DFT results

Pd₉AuSb₂ (P4/mmm, #123)
functional: r²SCAN
resistivity–mean free path product along the worst axis: 29.9 ×10⁻¹⁶ Ω m²

La₆Ru₂Ag (C2/m, #12)
functional: r²SCAN
CIE 1976 lightness: 79
CIE a*: -1
color parameter b*: 0.00
C*_ab: 1

dinickel orthosilicate spinel, -0.5% uniaxial strain parallel to [111]
functional: GGA-PBEsol
mean atomic volume: 9.2 Å^3/atom
experiment: unstrained Ni2SiO4 (Fd-3m): volume = 9.30 Å³/atom (293 K, diffraction)

barium triselenide (P-42₁m, #113), Se-site As, Wyckoff 2c, x = 0, y = 0.5, z = 0.17
functional: r2SCAN+rVV10 with HSE06 band edges
number of unpaired electrons in the +1 charge state: 0.00
number of unpaired electrons in the 0 charge state: 1
number of unpaired electrons in the -1 charge state: 0.00

ZnV2O4 (R3m), no spin
functional: GGA-PBEsol
mean atomic volume: 10.0 Å^3/atom
experiment: ZnV2O4 (Fd-3m): volume = 10.62 Å³/atom (diffraction)

Cs₂K₄Cu₂O₅ (C2/m, #12)
functional: r²SCAN
electron effective mass along [101]: 5.3 m0

ZrTiNb₃ (Cmcm, #63)
functional: r²SCAN
4d-projected local density of states at the Fermi level per eV per zirconium atom: 1.39
3d-projected local density of states at the Fermi level per eV per titanium atom: 1.44
4d-projected local density of states at the Fermi level per eV per niobium atom: 1.36

YGa (Cmcm)
functional: r²SCAN
formation enthalpy: -0.77 eV atom⁻¹
experiment: formation enthalpy = -140 kJ/mol, or -0.74 eV/atom (powder, high-temperature direct synthesis calorimetry)

LaPdIn₂ (Cmcm, #63)
functional: r²SCAN
electron–phonon coupling constant λ: 0.74
relative contribution of the three lowest phonon branches to λ: 38 %
superconducting T_c: 2.9 K
anisotropic superconducting transition temperature: 3.1 K
McMillan T_c: 3.1 K
Allen-Dynes superconducting critical temperature: 3.2 K

ThTaC₂ (Pnma, #62)
functional: Eliashberg theory (on r2SCAN's linear response, with PBEsol's spin-orbit correction)
linear specific heat coefficient γ_el (r2SCAN, incl. any SOC correction): 4.58 mJ/(mol K²)
anisotropic Eliashberg T_c (r2SCAN, with any spin-orbit correction): 2.0 K
electron-phonon coupling parameter λ_el-ph: 0.50
isotropic Eliashberg T_c: 2.0 K
defect-free London length λ_L calculated with r2SCAN, including the spin-orbit correction if any: 88 nm
ξ_clean (r²SCAN, incl. spin-orbit coupling correction, if any): 168 nm

Ni₃Cu₄ (C2/m, #12)
functional: MEAM (force field)
arithmetic mean of the Voigt and Reuss shear moduli: 67.66 GPa
VRH-averaged elastic modulus E: 178.1 GPa
ν_VRH: 0.316
longitudinal sound speed in the polycrystalline material: 5.304 km/s
polycrystalline transverse sound velocity: 2.750 km/s
θ_D^el: 407.1 K

ZnTa2O6 (P321)
functional: r²SCAN
energy above the hull (EAH): 17 meV/atom
crystal binding energy relative to isolated atoms: 6.60 eV atom⁻¹
calculated density: 8.69 g/cm^3
SOC-corrected formation energy: -2.773 eV atom⁻¹